DFT results

At the HSE06 level, LaZn3AlTi3O12 [R-3] shows a volume of 10.2 Å³/atom.
At the HSE06 level, Al2PN [P4/mmm] shows a volume of 12.3 Å³/atom.
At the r2SCAN level, Hf2AuAl3 [R-3m] shows a volume of 17.2 Å³/atom.
According to r2SCAN+rVV10, Rb2Na2ThS4 [C2/m] has a volume of 27.9 Å³/atom.
At the r2SCAN level, SrYRh6B4 [Pmmm] shows a volume of 13.3 Å³/atom.
According to LDA, Pb2CuO2Cl2 [I4/mmm] has a volume of 17.1 Å³/atom.
According to r2SCAN+U, NiSe2O5 [C2/c] has a volume of 13.1 Å³/atom.
At the r2SCAN+U level, Ni3(O2)4 [R-3] shows a volume of 9.4 Å³/atom.
At the r2SCAN+rVV10 level, Sc4Te5S [C2/m] shows a volume of 27.6 Å³/atom.
At the r2SCAN level, Ge2AsSe [R-3m] shows a volume of 20.5 Å³/atom.
At the PET-MAD-S 1.6 (machine-learned potential) level, ZnAuAg3 [Cm] (56% unlike-species pairs, Cm ordering) shows a volume of 16.8 Å³/atom.
According to PET-OMat-S (machine-learned potential), CaRhCoP2 [I-4m2] (at p = 12 GPa) has a volume of 13.9 Å³/atom.
At the r2SCAN+rVV10 level, Fr2LiH3 [Cmcm] shows a volume of 24.5 Å³/atom.
According to PET-OMat-S (machine-learned potential), Ti3Mo2C2N3 [R3m] (at p = 8 GPa) has a volume of 9.7 Å³/atom.
According to r2SCAN, NaAcPb2S4 [Cccm] has a volume of 26.9 Å³/atom.
At the r2SCAN+rVV10 level, C18H12Br2S4 [P2_1/c] shows a volume of 12.4 Å³/atom.
According to r2SCAN, Sc4PdPt2 [I4/mmm] has a volume of 18.7 Å³/atom.
According to HSE06+D3(BJ), Zr2TiTe6 [P-3m1] has a volume of 26.6 Å³/atom.
According to WC, NiAs-type IrSn has a volume of 19.2 Å³/atom. As measured, it has a volume of 19.05 Å³/atom (diffraction).
At the r2SCAN+U level, EuWF6 [C2/m] shows a volume of 20.2 Å³/atom.
At the PET-OMat-S (machine-learned potential) level, MnPtNiGa [F-43m] (at p = 8 GPa) shows a volume of 13.1 Å³/atom.
According to r2SCAN+rVV10, BaAl2O(BO3)2 [R32] has a volume of 14.8 Å³/atom.
At the LDA level, Pt5Si4 [P2_1/m] shows a volume of 14.8 Å³/atom.
According to r2SCAN, Sc6ZnIn3 [P2_1/m] has a volume of 22.0 Å³/atom.
According to r2SCAN, LaAl3S6 [R3] has a volume of 19.4 Å³/atom.
According to r2SCAN, Cu3Au3Al2 [Pmmm] has a volume of 14.5 Å³/atom.
According to PBEsol, Cu2Sb (dicopper antimonide) [Fm-3m] has a volume of 17.7 Å³/atom. Measurements on Cu2Sb (P4/nmm) find a volume of 16.28 Å³/atom (diffraction).
According to PET-OMat-S (machine-learned potential), MoNi6Al [P4/mmm] has a volume of 11.5 Å³/atom.
According to SCAN+rVV10, In3NbO4 [Imm2] has a volume of 18.2 Å³/atom.
According to r2SCAN+rVV10, Zn3ScS4 [Cmmm] has a volume of 16.8 Å³/atom.
According to PET-OMat-S (machine-learned potential), MgCu2SiS4 [I-42m] has a volume of 18.9 Å³/atom. Measurements on MgCu2SiS4 (Pmn21) find a volume of 18.83 Å³/atom (293 K, diffraction).
At the r2SCAN+rVV10 level, Mo3Se4Te2 [P-3m1] shows a volume of 22.2 Å³/atom.